Simulation summary

We ran r²SCAN on Na2TaBiO6 (R3) ((0001) plane strained biaxially by +1.6%) (remark: without LO-TO splitting) and found that its top optical phonon is 812 cm⁻¹. When Zn8SeTe7 (P3m1) is calculated with r²SCAN (remark: without LO-TO splitting), the top optical phonon is 223 cm⁻¹. When Ca(OH)2 (P-3m1) is calculated with r2SCAN+rVV10 (remark: without LO-TO splitting), the top optical phonon is 3790 cm⁻¹. In the lab, it shows a highest zone-centre phonon of 3645 cm⁻¹ (brucite type, powder, infrared spectroscopy). When HfTiNi6 (Cmmm) is calculated with HSE (remark: without LO-TO splitting), the top optical phonon is 252 cm⁻¹. We ran HSE on β-ZrSi (Cmcm) ((010) plane strained biaxially by +3%) (remark: without LO-TO splitting) and found that its top optical phonon is 354 cm⁻¹. We ran GGA-PBEsol on ScHf2Pt3 (P4/mmm) (remark: without LO-TO splitting) and found that its top optical phonon is 221 cm⁻¹. When RuRhP (F-43m) is calculated with PET-OMat-S (machine-learned potential) (remark: without LO-TO splitting), the top optical phonon is 334 cm⁻¹. We ran HSE12s on V2MoN3 (R32) (fixed Ta2MoN3 cell) (remark: without LO-TO splitting) and found that its top optical phonon is 513 cm⁻¹. We ran GGA-PBEsol on MgBe2ZnS4 (P-42m) ((001) plane strained biaxially by +2%) (remark: without LO-TO splitting) and found that its top optical phonon is 540 cm⁻¹. When Ba5Sb2OS (P4/mmm) is calculated with GGA-PBEsol (remark: without LO-TO splitting), the top optical phonon is 256 cm⁻¹. We ran PET-OMAD-S (machine-learned potential) on Nb6Pt3CuNi2 (C2/m) (under 20 GPa pressure) (remark: without LO-TO splitting) and found that its top optical phonon is 304 cm⁻¹. We ran r²SCAN on BaLaZnNbO6 (P1) (remark: without LO-TO splitting) and found that its top optical phonon is 752 cm⁻¹. We ran MACE-MPA-0 (machine-learned potential) on AuBiOTe (Cmme) (remark: without LO-TO splitting) and found that its top optical phonon is 373 cm⁻¹. We ran GGA-PBEsol on RbY2TlSe4 (P-6m2) (remark: without LO-TO splitting) and found that its top optical phonon is 226 cm⁻¹. We ran r²SCAN on Ga4In2PSb5 (P3m1) ((11-20) plane strained biaxially by +2.4%) (remark: without LO-TO splitting) and found that its top optical phonon is 327 cm⁻¹. We ran r²SCAN on Hg3O2Cl2 (P21/c) (remark: without LO-TO splitting) and found that its top optical phonon is 531 cm⁻¹. We ran GGA-PBEsol on La2PtAu (P4/mmm) (remark: without LO-TO splitting) and found that its top optical phonon is 130 cm⁻¹. When CaGe4O9 (C2) is calculated with r²SCAN (remark: without LO-TO splitting), the top optical phonon is 904 cm⁻¹. When Rb2WS4 (Pnma) is calculated with r2SCAN+rVV10 (remark: without LO-TO splitting), the top optical phonon is 497 cm⁻¹. When GaNbO4 (P2/c) is calculated with GGA-PBEsol (remark: without LO-TO splitting), the top optical phonon is 808 cm⁻¹. When TaPt (Pm-3m) is calculated with DFT-LDA (remark: without LO-TO splitting), the top optical phonon is 44 cm⁻¹. When Zr3Nb2WN6 (P3m1) is calculated with GGA-PBEsol (remark: without LO-TO splitting), the top optical phonon is 648 cm⁻¹. We ran MACE-MPA-0 (machine-learned potential) on MgRh2Si (P4/mmm) (remark: without LO-TO splitting) and found that its top optical phonon is 358 cm⁻¹. We ran PET-OMAD-S (machine-learned potential) on Nb4Cu (Fmmm) (fixed Nb4Au cell) (remark: without LO-TO splitting) and found that its top optical phonon is 192 cm⁻¹. We ran MACE-MPA-0 (machine-learned potential) on FeIrO4 (I41md) (remark: without LO-TO splitting) and found that its top optical phonon is 623 cm⁻¹. We ran r2SCAN+rVV10 on FeNbS5 (P21/m) (remark: without LO-TO splitting) and found that its top optical phonon is 527 cm⁻¹. When WOF4 (I4) is calculated with r2SCAN+rVV10 (remark: without LO-TO splitting), the top optical phonon is 895 cm⁻¹. We ran r²SCAN on CaY2HfO6 (R3) (remark: without LO-TO splitting) and found that its top optical phonon is 644 cm⁻¹. We ran r²SCAN on Sr5Au2O8 (I4/mmm) (remark: without LO-TO splitting) and found that its top optical phonon is 596 cm⁻¹. We ran r2SCAN+rVV10 on RbAl(NH2)4 (P4/n) (remark: without LO-TO splitting) and found that its top optical phonon is 3553 cm⁻¹. In experiments on RbAl(NH2)4 (P4/n), the highest zone-centre phonon is 3400 cm⁻¹ (infrared spectroscopy). We ran PET-OMat-S (machine-learned potential) on Cs3Rb2AuBi2 (R-3m) (remark: without LO-TO splitting) and found that its top optical phonon is 122 cm⁻¹. We ran SevenNet-0 (machine-learned potential) on MnGaSi (I4/mmm) ((001) plane strained biaxially by -2%) (remark: doubtful: it relaxed to a cell whose proportions differ from the given one's by over 8%; without LO-TO splitting) and found that its top optical phonon is 309 cm⁻¹.